Simulation summary

Task: estimate the DFT (r2SCAN) result for the (11-20) hexagonal C2InSbV4 surface (P-6m2) (slab thickness = 7.7 Å).
Answer: mean distance to the nearest neighbour 2.184 Å, distance between the film's outermost nuclei 7.412 Å and shortest distance between two atoms 1.922 Å

As measured, NiCo2O4 (spinel, Fd-3m) has a saturation moment per atom of 0.214 μB (0 K).
Task: estimate the r2SCAN+U result for NiCo2O4 (Imma).
Answer: net moment 0.00 μB per atom

Task: estimate the r2SCAN+rVV10 result for monoclinic AcCsS3Sn (P21/m).
Answer: band centre from the valence band top (filled shells, Sn 5s) -5.77 eV, electrons per atom (filled shells, Sn 5p) 1.9, electrons per atom (filled shells, S 3p) 4.8 and band centre from the valence band top (filled shells, S 3p) -2.07 eV

In experiments on CuCrS2 (R3m), the band gap is 0.83 eV (nanostructure, UV-vis-NIR absorption).
Q: What does hybrid DFT (HSE06) give for CuCrS2 (R-3m)?
A: The computed band gap is 1.97 eV.